r²SCAN gives ordered W<sub>0.75</sub>Mo<sub>0.25</sub> (space group P4/mmm, tetragonal) (remark: doubtful) a Fermi-surface average of v<sub>F</sub> of 6.475 10⁵ m/s.
PBE gives alpha-Ta2C (space group P-3m1) (remark: doubtful) a Fermi-surface average of v<sub>F</sub> of 4.053 10⁵ m/s.
PBEsol gives CsCl-type MgPd (space group Pm-3m, cubic) (-1% biaxial strain in the (001) plane) (remark: doubtful) a Fermi-surface average of v<sub>F</sub> of 6.236 10⁵ m/s and a strain-induced change in total energy of -2.140 meV/atom.
MS2 predicts that CsCl-type LiAg (space group Pm-3m) (remark: doubtful) has a Fermi-surface average of v<sub>F</sub> of 8.820 10⁵ m/s.
PBEsol gives L12 Ag<sub>3</sub>In (at 2.5 GPa) a Fermi-surface average of v<sub>F</sub> of 12.40 10⁵ m/s, a Hill shear modulus of 30.30 GPa, a VRH-averaged elastic modulus E of 83.75 GPa, a C11 of 136.0 GPa, a C12 of 109.2 GPa and a C44 of 51.85 GPa. Experimentally, Ag3In (alloy, P63/mmc) at ambient pressure has a Young's modulus of 82.3 GPa (303 K, nanoindentation).
PBEsol predicts that hcp Zr (remark: doubtful) has a Fermi-surface average of v<sub>F</sub> of 2.938 10⁵ m/s.
PBE predicts that hcp La (space group P6<sub>3</sub>/mmc, hexagonal) (-2.25% biaxial strain in the (10-10) plane) (remark: doubtful) has a Fermi-surface average of v<sub>F</sub> of 2.967 10⁵ m/s.
PBE predicts that CrB-type CaSi (remark: doubtful) has a Fermi-surface average of v<sub>F</sub> of 3.485 10⁵ m/s.
r²SCAN predicts that AlPt (space group Pm-3m) (on the lattice of ScPt) (remark: doubtful) has a Fermi-surface average of v<sub>F</sub> of 10.46 10⁵ m/s.
PBE+D3(BJ) gives In<sub>3</sub>La (space group Pm-3m, cubic) (+3% uniaxial strain along [110]) (remark: doubtful) a Fermi-surface average of v<sub>F</sub> of 5.738 10⁵ m/s.
WC predicts that ordered Ti<sub>0.5</sub>Zr<sub>0.5</sub>N (space group P-6m2, hexagonal) (remark: doubtful) has a Fermi-surface average of v<sub>F</sub> of 4.270 10⁵ m/s.